Computed values

GGA-PBEsol predicts that Mg2LaGe2 [P-3m1, no. 164] has a V/N of 24.5 Å³/atom. r²SCAN predicts that MgCa2P2 [Cmc2_1, no. 36] has a V/N of 23.6 Å³/atom. GGA-PBEsol predicts that Hg2Ca [P6/mmm, no. 191] has a V/N of 24.6 Å³/atom. PBE+U gives Mn3ZrLi2O8 [Cc, no. 9] a V/N of 10.9 Å³/atom. Experiment gives unstrained In2O3 (R-3c) a volume of 12.61 Å³/atom (diffraction). GGA-PBEsol gives rh-indium sesquioxide (+1% biaxial strain in the (11-20) plane) a V/N of 12.9 Å³/atom. Experimentally, CaAlF5 (C2/c) has a volume of 13.09 Å³/atom (diffraction). r²SCAN gives calcium pentafluoroaluminate (CaAlF5) [P2_1/m, no. 11] a V/N of 13.4 Å³/atom. Experiment gives LaTe (Fm-3m) at ambient pressure a volume of 32.91 Å³/atom (diffraction). GGA-PBEsol gives rock-salt lanthanum monotelluride (at 3 GPa) a V/N of 31.2 Å³/atom. r²SCAN predicts that AgCs3Ge4 [Pmmn, no. 59] has a V/N of 37.1 Å³/atom.